DFT results

Task: estimate the r2SCAN meta-GGA result for Y2CoZn3 (Cm).
Answer: Y 4d partial density of states at the Fermi level per eV per Y atom 0.87, Co 3d partial density of states at the Fermi level per eV per Co atom 0.59 and Zn 3d partial density of states at the Fermi level per eV per Zn atom 0.011

Task: estimate the r2SCAN meta-GGA result for the (0001) surface of Sr3(BO3)2 (R-3c) (ending in BO3 over 3 Sr, from the bulk band edges).
Answer: VBM depth below vacuum 5.05 eV

Task: estimate the r2SCAN meta-GGA result for a (0 0 1)-oriented Al<sub>7</sub>BN<sub>8</sub> surface (Cm) (AlBN<sub>2</sub> termination above Al<sub>2</sub>N<sub>2</sub>, from the bulk band edges).
Answer: E<sub>vac</sub> − E<sub>CBM</sub> 2.13 eV

Q: What does r2SCAN+rVV10 give for AgCd<sub>2</sub>GaTe<sub>4</sub> (I-42m)?
A: The formation energy relative to the convex hull is 6 meV/atom, the cohesive energy is 2.76 eV atom⁻¹, the ρ is 5.86 g/cm³ and the ΔH<sub>f</sub> (incl. SOC) is -0.395 eV atom⁻¹.

Q: What does HSE06 hybrid DFT give for BiF<sub>3</sub> (Pnma)?
A: The calculated band gap is 6.16 eV.

Q: What does r2SCAN+DMFT at 600 K give for V<sub>2</sub>Cr<sub>4</sub>Ga<sub>3</sub>N<sub>3</sub> (Cmcm) (double counting: following, bands: r2scan, kelvin: 600)?
A: The relative DMFT spectral weight of the magnetic ions at the poorer gap edge (taken as 0 for no gap or a gap set by a wide band) is 0.00 %.

Task: estimate the r2SCAN meta-GGA result for BaZn (Pm-3m).
Answer: dω/dP of the highest-frequency phonon 7.8 cm-1/GPa, −d ln ω<sub>max</sub>/d ln V 1.80, smallest Gruneisen parameter of phonon modes at 50 cm-1 and above 1.8 and B<sub>0</sub> 23 GPa

Task: estimate the r2SCAN meta-GGA result for La<sub>8</sub>NiIr<sub>3</sub>Au<sub>4</sub> (R-3m).
Answer: electron occupation of the 5d subshell per iridium atom 8.0, Ir 5d-band center vs. E<sub>F</sub> (occupied states) -2.59 eV, electron occupation of the 5d subshell per gold atom 9.6 and Au 5d-band center vs. E<sub>F</sub> (occupied states) -4.98 eV

Q: What does r2SCAN+U give for CsCo<sub>2</sub>PuCl<sub>8</sub> (R32)?
A: The electron occupation of the 5p subshell per cesium atom is 6.0, the mean energy of the filled cesium 5p states measured from the valence band edge is -6.67 eV, the electron occupation of the 3d subshell per cobalt atom is 7.2, the mean energy of the filled cobalt 3d states measured from the valence band edge is -3.41 eV, the electron occupation of the 6d subshell per plutonium atom is 1.7 and the electron occupation of the 5f subshell per plutonium atom is 5.2.

Task: estimate the HSE06 hybrid DFT result for Sr<sub>2</sub>Fe(CO<sub>3</sub>)F<sub>5</sub> (P2<sub>1</sub>/c).
Answer: calculated band gap 4.04 eV

Q: What does r2SCAN+rVV10 give for the tetragonal MoSi<sub>2</sub> (101)/α-B<sub>6</sub>O (10-11) interface?
A: The minimum interfacial distance is 2.06 Å and the interface dipole potential is -0.558 eV.

Measurements on SnGeS3 (P21/c) find b = 10.22, c = 6.873 Å (on the paper's own axes).
Q: What does rev-vdW-DF2 give for SnGeS3 (P21/c)?
A: The unit cell dimension a is 7.260 Å, the b-axis length is 10.125 Å, the cell parameter along the c axis is 6.900 Å and the lattice angle β is 105.10 degrees.

Q: What does r2SCAN+rVV10 give for Cs<sub>2</sub>PaI<sub>6</sub> (Fm-3m)?
A: The density-of-states mass of conduction electrons is 11 mₑ, the N<sub>c</sub> at room temperature is 8.8e+20 cm⁻³, the energy distance to the next-lowest conduction band with the same spin orientation is 0.00 eV, the density of states effective mass of holes is 20 mₑ, the effective valence band density of states (300 K) is 2.2e+21 cm⁻³ and the splitting between the top valence band and the next same-spin band is 1.44 eV.

Task: estimate the r2SCAN+rVV10 result for BaAu<sub>2</sub>BiP (P2<sub>1</sub>/m).
Answer: electron occupation of the 6p subshell per bismuth atom 3.6, Bi 6p-band center vs. E<sub>F</sub> (occupied states) -2.65 eV, electron occupation of the 3p subshell per phosphorus atom 4.2 and P 3p-band center vs. E<sub>F</sub> (occupied states) -3.50 eV

Task: estimate the r2SCAN meta-GGA result for Y4MgRh5 (P4/mmm).
Answer: ε<sub>1</sub> at 633 nm -5.2 and imaginary part of the relative permittivity at 633 nm 11

Task: estimate the r2SCAN meta-GGA result for Sc<sub>4</sub>Ta<sub>2</sub>In<sub>3</sub>N<sub>3</sub> (C2/c).
Answer: worst-axis resistivity scaling figure of merit ρ<sub>0</sub> × λ 132 ×10⁻¹⁶ Ω m²

Task: estimate the r2SCAN meta-GGA result for Mg<sub>2</sub>SbN (R-3m).
Answer: EFG tensor eigenvalue V<sub>zz</sub> for Mg 1.79 ×10²¹ V/m², η<sub>Q</sub>(Mg) 0.00, magnitude of e²qQ/h at the Mg site 8.61 MHz, highest-frequency Mg NQR line 2.58 MHz, EFG tensor eigenvalue V<sub>zz</sub> for Sb -52.9 ×10²¹ V/m² and η<sub>Q</sub>(Sb) 0.00

Task: estimate the HSE06 hybrid DFT result for Rb5BrCl4 (C2/m).
Answer: calculated direct band gap 5.86 eV and calculated band gap with SOC 5.77 eV

In experiments on SiC (3C (zinc blende), F-43m), the highest zone-centre phonon is 797.5 cm⁻¹ (292 K, FTIR reflectance).
Task: estimate the r2SCAN meta-GGA result for 8H-SiC (P6<sub>3</sub>mc) (remark: without LO-TO splitting).
Answer: top zone-centre optical mode 965 cm-1

Q: What does r2SCAN+D4 give for PtAu<sub>2</sub> (P-3m1)?
A: The ρ is 19.76 g/cm³, the energy relative to the most stable decomposition products is 10 meV/atom and the density of states at the Fermi energy is 0.40 per eV per atom.

Task: estimate the r2SCAN+D3(BJ)-ATM result for Mg<sub>5</sub>S<sub>4</sub>Te (I-4m2) ((001)-plane biaxial strain: +2%).
Answer: atomic volume 24.4 A^3/atom

Q: What does r2SCAN meta-GGA give for Zr<sub>3</sub>Co<sub>3</sub>Zn (Cmcm)?
A: The worst-axis resistivity scaling figure of merit ρ<sub>0</sub> × λ is 29.3 ×10⁻¹⁶ Ω m².

Task: estimate the r2SCAN meta-GGA result for NiPSe (P2<sub>1</sub>/c).
Answer: formation energy -0.33 eV atom⁻¹

Q: What does r2SCAN meta-GGA give for SrCaAg2F6 (P21/c)?
A: The atomic volume is 16.0 A^3/atom.

Task: estimate the r2SCAN meta-GGA result for Hf3ZrO8 (I-42m).
Answer: atomic volume 11.2 A^3/atom

Task: estimate the HSE06 hybrid DFT result for Ba<sub>5</sub>P<sub>4</sub> (Cmce).
Answer: high-frequency relative permittivity 7.74, refractive index (RI) 2.78, double refraction 0.046, normal-incidence reflectance below the band gap 0.222 and electronic polarizability volume 48.0 Å³ per formula unit

Task: estimate the r2SCAN, corrected for spin-orbit coupling result for Ta5Ge3 (I4/mcm).
Answer: formation energy -0.43 eV atom⁻¹

Task: estimate the r2SCAN+rVV10 result for CsOsH<sub>2</sub>Br<sub>8</sub> (P-1).
Answer: RMS atomic displacement (Cs, a axis, 298 K) 0.180 Å, Cs rms displacement from equilibrium along b, ⟨u_b²⟩^(1/2), at 298 K 0.184 Å, u<sub>rms</sub>,∥c(Cs, 298 K) 0.194 Å, RMS atomic displacement (Os, a axis, 298 K) 0.150 Å, Os rms displacement from equilibrium along b, ⟨u_b²⟩^(1/2), at 298 K 0.141 Å and u<sub>rms</sub>,∥c(Os, 298 K) 0.121 Å

Q: What does optPBE-vdW give for NbHf<sub>2</sub>Se<sub>2</sub>Te<sub>4</sub> (P3m1)?
A: The calculated band gap is 0.00 eV.

Task: estimate the r2SCAN meta-GGA result for L21 Ni<sub>2</sub>TiIn.
Answer: room-temperature resistivity 55.0 uOhm cm

Q: What does r2SCAN+rVV10 give for I4/mmm Ca2ZnN2(001) on R-3 MgTiO3(10-14)?
A: The work of interfacial separation is 0.673 J m⁻², the minimum interfacial distance is 2.15 Å and the interface dipole potential is -1.70 eV.

Task: estimate the r2SCAN meta-GGA result for Sc<sub>3</sub>Ir<sub>2</sub>In (P4/mmm).
Answer: mean Sc Bader volume 10.7 Å3, mean Ir Bader volume 25.0 Å3 and mean In Bader volume 30.0 Å3